tetragonal Ti3FeCo2 (P4/mmm) was studied in r2SCAN (remark: metallic, and in good metals electrons carry most of the heat), where its B/G equals 1.69, its vl equals 6.36 km s⁻¹, its shear sound velocity equals 3.66 km s⁻¹, its mean sound velocity vm equals 4.06 km s⁻¹, its Debye temperature equals 510 K and its minimum phonon thermal conductivity equals 1.4 W/mK.
Within r2SCAN, orthorhombic Rb2Zn(N3)4 (Pca21) is found to have a B/G of 2.09, a vl of 3.11 km s⁻¹, a shear sound velocity of 1.68 km s⁻¹, a mean sound velocity vm of 1.88 km s⁻¹, a Debye temperature of 219 K and a minimum phonon thermal conductivity of 0.55 W/mK.
Within r2SCAN+U, tetragonal CoCrWO6 (P42nm) is found to have a B/G of 1.88, a vl of 7.28 km s⁻¹, a shear sound velocity of 4.06 km s⁻¹, a mean sound velocity vm of 4.52 km s⁻¹, a Debye temperature of 624 K and a minimum phonon thermal conductivity of 1.8 W/mK.
Within r2SCAN, tetragonal NbNi4P2 (P42/mnm) (remark: metallic, and in good metals electrons carry most of the heat) is found to have a B/G of 2.47, a vl of 6.66 km s⁻¹, a shear sound velocity of 3.42 km s⁻¹, a mean sound velocity vm of 3.83 km s⁻¹, a Debye temperature of 504 K and a minimum phonon thermal conductivity of 1.5 W/mK.
rhombohedral ordered Mg0.5Cd0.5O (R-3m) was studied in r2SCAN, where its B/G equals 2.00, its vl equals 6.41 km s⁻¹, its shear sound velocity equals 3.51 km s⁻¹, its mean sound velocity vm equals 3.91 km s⁻¹, its Debye temperature equals 521 K and its minimum phonon thermal conductivity equals 1.5 W/mK.
V6AuGe (Pm-3) was studied in r2SCAN (remark: metallic, and in good metals electrons carry most of the heat), where its B/G equals 1.74, its vl equals 5.55 km s⁻¹, its shear sound velocity equals 3.17 km s⁻¹, its mean sound velocity vm equals 3.52 km s⁻¹, its Debye temperature equals 433 K and its minimum phonon thermal conductivity equals 1.1 W/mK.
As measured, NaCdSb (Pnma) has a longitudinal speed of sound of 2.836 km/s (ceramic, measured speed of sound), a transverse speed of sound of 1.564 km/s (ceramic, measured speed of sound) and a mean speed of sound of 1.743 km/s (polycrystal). orthorhombic NaCdSb (Pnma) was studied in r2SCAN+rVV10, where its B/G equals 2.19, its vl equals 3.36 km s⁻¹, its shear sound velocity equals 1.79 km s⁻¹, its mean sound velocity vm equals 2.00 km s⁻¹, its Debye temperature equals 200 K and its minimum phonon thermal conductivity equals 0.44 W/mK.
rhombohedral Sr6YCr(BO3)6 (R-3) was studied in r2SCAN+U, where its B/G equals 1.84, its vl equals 6.02 km s⁻¹, its shear sound velocity equals 3.38 km s⁻¹, its mean sound velocity vm equals 3.76 km s⁻¹, its Debye temperature equals 485 K and its minimum phonon thermal conductivity equals 1.3 W/mK.
cubic BaIrGa3 (Pm-3m) was studied in r2SCAN (remark: metallic, and in good metals electrons carry most of the heat), where its B/G equals 1.92, its vl equals 4.29 km s⁻¹, its shear sound velocity equals 2.38 km s⁻¹, its mean sound velocity vm equals 2.65 km s⁻¹, its Debye temperature equals 278 K and its minimum phonon thermal conductivity equals 0.63 W/mK.
Within r2SCAN, tetragonal Sr2RhPt3Si4 (P-4m2) (remark: metallic, and in good metals electrons carry most of the heat) is found to have a B/G of 2.48, a vl of 4.60 km s⁻¹, a shear sound velocity of 2.35 km s⁻¹, a mean sound velocity vm of 2.64 km s⁻¹, a Debye temperature of 299 K and a minimum phonon thermal conductivity of 0.75 W/mK.
Hf2CuAuGa2 (P3m1) was studied in r2SCAN (remark: metallic, and in good metals electrons carry most of the heat), where its B/G equals 1.83, its vl equals 4.47 km s⁻¹, its shear sound velocity equals 2.51 km s⁻¹, its mean sound velocity vm equals 2.80 km s⁻¹, its Debye temperature equals 323 K and its minimum phonon thermal conductivity equals 0.79 W/mK.
Within r2SCAN, hexagonal Zr6CoAl2 (P-62m) (remark: metallic, and in good metals electrons carry most of the heat) is found to have a B/G of 1.90, a vl of 5.57 km s⁻¹, a shear sound velocity of 3.09 km s⁻¹, a mean sound velocity vm of 3.45 km s⁻¹, a Debye temperature of 377 K and a minimum phonon thermal conductivity of 0.88 W/mK.
cubic Fe4SnSb12 (Im-3) was studied in r2SCAN (remark: metallic, and in good metals electrons carry most of the heat), where its B/G equals 1.48, its vl equals 4.23 km s⁻¹, its shear sound velocity equals 2.52 km s⁻¹, its mean sound velocity vm equals 2.79 km s⁻¹, its Debye temperature equals 291 K and its minimum phonon thermal conductivity equals 0.63 W/mK.
Within r2SCAN, rhombohedral YSc2MgCu4 (R-3m) (remark: metallic, and in good metals electrons carry most of the heat) is found to have a B/G of 2.19, a vl of 4.81 km s⁻¹, a shear sound velocity of 2.56 km s⁻¹, a mean sound velocity vm of 2.86 km s⁻¹, a Debye temperature of 328 K and a minimum phonon thermal conductivity of 0.82 W/mK.
Within r2SCAN+rVV10, IrIn6Sb2 (P-62m) (remark: metallic, and in good metals electrons carry most of the heat) is found to have a B/G of 8.03, a vl of 3.01 km s⁻¹, a shear sound velocity of 0.98 km s⁻¹, a mean sound velocity vm of 1.12 km s⁻¹, a Debye temperature of 115 K and a minimum phonon thermal conductivity of 0.33 W/mK.
Within r2SCAN, Bi2(SeO3)3 (P21/c) is found to have a B/G of 1.38, a vl of 3.07 km s⁻¹, a shear sound velocity of 1.86 km s⁻¹, a mean sound velocity vm of 2.05 km s⁻¹, a Debye temperature of 245 K and a minimum phonon thermal conductivity of 0.60 W/mK.
Within r2SCAN, tetragonal La2Rh4AgSb3 (P-4m2) (remark: metallic, and in good metals electrons carry most of the heat) is found to have a B/G of 3.79, a vl of 4.31 km s⁻¹, a shear sound velocity of 1.91 km s⁻¹, a mean sound velocity vm of 2.15 km s⁻¹, a Debye temperature of 231 K and a minimum phonon thermal conductivity of 0.59 W/mK.
Pd6PtAu (P4/mmm) was studied in r2SCAN (remark: metallic, and in good metals electrons carry most of the heat), where its B/G equals 3.62, its vl equals 4.30 km s⁻¹, its shear sound velocity equals 1.93 km s⁻¹, its mean sound velocity vm equals 2.18 km s⁻¹, its Debye temperature equals 261 K and its minimum phonon thermal conductivity equals 0.74 W/mK.
Within r2SCAN, trigonal MgNi2Ga2 (P-3m1) (remark: metallic, and in good metals electrons carry most of the heat) is found to have a B/G of 2.13, a vl of 5.34 km s⁻¹, a shear sound velocity of 2.87 km s⁻¹, a mean sound velocity vm of 3.20 km s⁻¹, a Debye temperature of 392 K and a minimum phonon thermal conductivity of 1.0 W/mK.
Within r2SCAN, AlB2-type YbSi2 (remark: metallic, and in good metals electrons carry most of the heat) is found to have a B/G of 2.01, a vl of 4.38 km s⁻¹, a shear sound velocity of 2.40 km s⁻¹, a mean sound velocity vm of 2.67 km s⁻¹, a Debye temperature of 302 K and a minimum phonon thermal conductivity of 0.74 W/mK.
Within r2SCAN, cubic Sc4Ru7As6 (Im-3m) (remark: metallic, and in good metals electrons carry most of the heat) is found to have a B/G of 1.77, a vl of 6.21 km s⁻¹, a shear sound velocity of 3.52 km s⁻¹, a mean sound velocity vm of 3.92 km s⁻¹, a Debye temperature of 466 K and a minimum phonon thermal conductivity of 1.2 W/mK.
hexagonal Ho2In (P63/mmc) was studied in r2SCAN (remark: metallic, and in good metals electrons carry most of the heat), where its B/G equals 1.90, its vl equals 3.36 km s⁻¹, its shear sound velocity equals 1.87 km s⁻¹, its mean sound velocity vm equals 2.08 km s⁻¹, its Debye temperature equals 205 K and its minimum phonon thermal conductivity equals 0.43 W/mK.
Within r2SCAN, cubic Yb2Ge2O7 is found to have a B/G of 1.73, a vl of 6.81 km s⁻¹, a shear sound velocity of 3.89 km s⁻¹, a mean sound velocity vm of 4.33 km s⁻¹, a Debye temperature of 583 K and a minimum phonon thermal conductivity of 1.7 W/mK.
CsBeAsO4 (Pna21) was studied in r2SCAN, where its B/G equals 1.80, its vl equals 4.74 km s⁻¹, its shear sound velocity equals 2.68 km s⁻¹, its mean sound velocity vm equals 2.98 km s⁻¹, its Debye temperature equals 357 K and its minimum phonon thermal conductivity equals 0.91 W/mK.